Computed values

Measurements on In2S3 (I41/amd) find a standard entropy of 163.6 J/(mol K) (298.15 K). Calculations on indium(III) sulfide (In2S3) (Cmc21, No. 36) with r2SCAN+rVV10 yield a vibrational entropy (50 K) of 22.0 J/(mol K), a vibrational entropy (100 K) of 58.0 J/(mol K), a vibrational entropy (200 K) of 119.0 J/(mol K), a vibrational entropy (298 K) of 162.5 J/(mol K), a vibrational entropy (600 K) of 245.5 J/(mol K) and a vibrational entropy (1000 K) of 308.5 J/(mol K). Measurements on HgS (F-43m) find a standard entropy of 19.9 cal/(mol K) (metacinnabar). With r2SCAN+rVV10, we obtain for β-mercury sulfide (HgS) (F-43m, No. 216) a vibrational entropy (50 K) of 26.4 J/(mol K), a vibrational entropy (100 K) of 45.4 J/(mol K), a vibrational entropy (200 K) of 72.4 J/(mol K), a vibrational entropy (298 K) of 90.6 J/(mol K), a vibrational entropy (600 K) of 124.4 J/(mol K) and a vibrational entropy (1000 K) of 149.6 J/(mol K). With r²SCAN, we obtain for BaGeN2 (Cmce) a vibrational entropy (50 K) of 10.8 J/(mol K), a vibrational entropy (100 K) of 32.0 J/(mol K), a vibrational entropy (200 K) of 68.8 J/(mol K), a vibrational entropy (298 K) of 97.2 J/(mol K), a vibrational entropy (600 K) of 157.6 J/(mol K) and a vibrational entropy (1000 K) of 206.4 J/(mol K). In experiments on Bi8Se7 (P-3m1), the standard entropy is 814.9 J/(mol K) (powder, 298 K, EMF of concentration cells). With r2SCAN+rVV10, we obtain for Bi8Se7 (P-3m1, No. 164) a vibrational entropy (50 K) of 153 J/(mol K), a vibrational entropy (100 K) of 342 J/(mol K), a vibrational entropy (200 K) of 578 J/(mol K), a vibrational entropy (298 K) of 723 J/(mol K), a vibrational entropy (600 K) of 982 J/(mol K) and a vibrational entropy (1000 K) of 1173 J/(mol K). With r²SCAN, we obtain for Ca2ScOsO6 (P21/c) a vibrational entropy (50 K) of 8 J/(mol K), a vibrational entropy (100 K) of 40 J/(mol K), a vibrational entropy (200 K) of 121 J/(mol K), a vibrational entropy (298 K) of 191 J/(mol K), a vibrational entropy (600 K) of 343 J/(mol K) and a vibrational entropy (1000 K) of 465 J/(mol K). With r2SCAN+rVV10, we obtain for dicesium disulfide (Cs2S2) (Immm, No. 71) a vibrational entropy (50 K) of 44.8 J/(mol K), a vibrational entropy (100 K) of 92.8 J/(mol K), a vibrational entropy (200 K) of 152.0 J/(mol K), a vibrational entropy (298 K) of 189.6 J/(mol K), a vibrational entropy (600 K) of 257.2 J/(mol K) and a vibrational entropy (1000 K) of 308.0 J/(mol K). When PbTiO3 (P4mm) is measured, the standard entropy is 112 J/(mol K) (298 K). Calculations on PbTiO3 (P2/c) with r²SCAN yield a vibrational entropy (50 K) of 19.5 J/(mol K), a vibrational entropy (100 K) of 47.5 J/(mol K), a vibrational entropy (200 K) of 96.0 J/(mol K), a vibrational entropy (298 K) of 132.5 J/(mol K), a vibrational entropy (600 K) of 208.5 J/(mol K) and a vibrational entropy (1000 K) of 269.5 J/(mol K). Calculations on Co3MnSe4 (P-43m, No. 215) with r²SCAN yield a vibrational entropy (50 K) of 32.8 J/(mol K), a vibrational entropy (100 K) of 96.8 J/(mol K), a vibrational entropy (200 K) of 203.2 J/(mol K), a vibrational entropy (298 K) of 276.0 J/(mol K), a vibrational entropy (600 K) of 411.2 J/(mol K) and a vibrational entropy (1000 K) of 512.0 J/(mol K). Calculations on triclinic potassium gadolinium molybdate (KGdMo2O8) with r²SCAN yield a vibrational entropy (50 K) of 25 J/(mol K), a vibrational entropy (100 K) of 83 J/(mol K), a vibrational entropy (200 K) of 190 J/(mol K), a vibrational entropy (298 K) of 272 J/(mol K), a vibrational entropy (600 K) of 450 J/(mol K) and a vibrational entropy (1000 K) of 594 J/(mol K). With r²SCAN, we obtain for BaSc3(BO3)4 (R32, No. 155) a vibrational entropy (50 K) of 20 J/(mol K), a vibrational entropy (100 K) of 80 J/(mol K), a vibrational entropy (200 K) of 218 J/(mol K), a vibrational entropy (298 K) of 336 J/(mol K), a vibrational entropy (600 K) of 604 J/(mol K) and a vibrational entropy (1000 K) of 836 J/(mol K). Calculations on C-type promethium(III) oxide (Pm2O3) with r²SCAN yield a vibrational entropy (50 K) of 8.5 J/(mol K), a vibrational entropy (100 K) of 30.5 J/(mol K), a vibrational entropy (200 K) of 77.5 J/(mol K), a vibrational entropy (298 K) of 116.0 J/(mol K), a vibrational entropy (600 K) of 194.5 J/(mol K) and a vibrational entropy (1000 K) of 256.5 J/(mol K). Calculations on pyrite-type CdSe2 (Pa-3) with r2SCAN+rVV10 yield a vibrational entropy (50 K) of 21.6 J/(mol K), a vibrational entropy (100 K) of 53.4 J/(mol K), a vibrational entropy (200 K) of 97.5 J/(mol K), a vibrational entropy (298 K) of 125.7 J/(mol K), a vibrational entropy (600 K) of 177.0 J/(mol K) and a vibrational entropy (1000 K) of 215.1 J/(mol K). Calculations on Cs3AlTe3 (P21/c) with r2SCAN+rVV10 yield a vibrational entropy (50 K) of 100.8 J/(mol K), a vibrational entropy (100 K) of 191.1 J/(mol K), a vibrational entropy (200 K) of 298.9 J/(mol K), a vibrational entropy (298 K) of 365.4 J/(mol K), a vibrational entropy (600 K) of 485.8 J/(mol K) and a vibrational entropy (1000 K) of 574.7 J/(mol K). Experimentally, Zr (hexagonal, P63/mmc) has a standard entropy of 39 J/(mol K). With r²SCAN, we obtain for omega-phase zirconium (Zr) a vibrational entropy (50 K) of 3.9 J/(mol K), a vibrational entropy (100 K) of 13.6 J/(mol K), a vibrational entropy (200 K) of 28.2 J/(mol K), a vibrational entropy (298 K) of 37.6 J/(mol K), a vibrational entropy (600 K) of 54.7 J/(mol K) and a vibrational entropy (1000 K) of 67.4 J/(mol K). Calculations on Ba2WO5 (Pnma, No. 62) with r²SCAN yield a vibrational entropy (50 K) of 24.8 J/(mol K), a vibrational entropy (100 K) of 71.2 J/(mol K), a vibrational entropy (200 K) of 149.6 J/(mol K), a vibrational entropy (298 K) of 208.8 J/(mol K), a vibrational entropy (600 K) of 332.0 J/(mol K) and a vibrational entropy (1000 K) of 430.4 J/(mol K). Calculations on Ba2GaAsO (P21/m, No. 11) with r2SCAN+rVV10 yield a vibrational entropy (50 K) of 31.0 J/(mol K), a vibrational entropy (100 K) of 80.0 J/(mol K), a vibrational entropy (200 K) of 149.5 J/(mol K), a vibrational entropy (298 K) of 195.0 J/(mol K), a vibrational entropy (600 K) of 279.0 J/(mol K) and a vibrational entropy (1000 K) of 342.0 J/(mol K). Calculations on TlClO4 (Pnma) with r²SCAN yield a vibrational entropy (50 K) of 46.2 J/(mol K), a vibrational entropy (100 K) of 89.4 J/(mol K), a vibrational entropy (200 K) of 143.4 J/(mol K), a vibrational entropy (298 K) of 181.2 J/(mol K), a vibrational entropy (600 K) of 264.0 J/(mol K) and a vibrational entropy (1000 K) of 333.6 J/(mol K). With r2SCAN+rVV10, we obtain for Ba2SrB2S6 (C2/m, No. 12) a vibrational entropy (50 K) of 51 J/(mol K), a vibrational entropy (100 K) of 133 J/(mol K), a vibrational entropy (200 K) of 257 J/(mol K), a vibrational entropy (298 K) of 344 J/(mol K), a vibrational entropy (600 K) of 517 J/(mol K) and a vibrational entropy (1000 K) of 652 J/(mol K). With r2SCAN+rVV10, we obtain for ScInS3 (P21/m, No. 11) a vibrational entropy (50 K) of 20.0 J/(mol K), a vibrational entropy (100 K) of 53.0 J/(mol K), a vibrational entropy (200 K) of 112.0 J/(mol K), a vibrational entropy (298 K) of 155.0 J/(mol K), a vibrational entropy (600 K) of 237.5 J/(mol K) and a vibrational entropy (1000 K) of 300.0 J/(mol K). With r²SCAN, we obtain for orthorhombic lead bismuth niobate (PbBi2Nb2O9) a vibrational entropy (50 K) of 43 J/(mol K), a vibrational entropy (100 K) of 116 J/(mol K), a vibrational entropy (200 K) of 249 J/(mol K), a vibrational entropy (298 K) of 353 J/(mol K), a vibrational entropy (600 K) of 570 J/(mol K) and a vibrational entropy (1000 K) of 741 J/(mol K). With r²SCAN, we obtain for SrCu(OH)4·H2O (P2/c, No. 13) a vibrational entropy (50 K) of 17 J/(mol K), a vibrational entropy (100 K) of 57 J/(mol K), a vibrational entropy (200 K) of 138 J/(mol K), a vibrational entropy (298 K) of 205 J/(mol K), a vibrational entropy (600 K) of 356 J/(mol K) and a vibrational entropy (1000 K) of 486 J/(mol K). With r²SCAN, we obtain for Cs2TcF6 (P-3m1, No. 164) a vibrational entropy (50 K) of 50.4 J/(mol K), a vibrational entropy (100 K) of 119.7 J/(mol K), a vibrational entropy (200 K) of 223.2 J/(mol K), a vibrational entropy (298 K) of 297.0 J/(mol K), a vibrational entropy (600 K) of 441.9 J/(mol K) and a vibrational entropy (1000 K) of 554.4 J/(mol K). Calculations on SrGe3S4 (Pm, No. 6) with r²SCAN yield a vibrational entropy (50 K) of 35.2 J/(mol K), a vibrational entropy (100 K) of 98.4 J/(mol K), a vibrational entropy (200 K) of 202.4 J/(mol K), a vibrational entropy (298 K) of 274.4 J/(mol K), a vibrational entropy (600 K) of 408.8 J/(mol K) and a vibrational entropy (1000 K) of 509.6 J/(mol K). With r2SCAN+U, we obtain for CoSi(BO3)2 (R-3) a vibrational entropy (50 K) of 2 J/(mol K), a vibrational entropy (100 K) of 14 J/(mol K), a vibrational entropy (200 K) of 58 J/(mol K), a vibrational entropy (298 K) of 105 J/(mol K), a vibrational entropy (600 K) of 227 J/(mol K) and a vibrational entropy (1000 K) of 339 J/(mol K).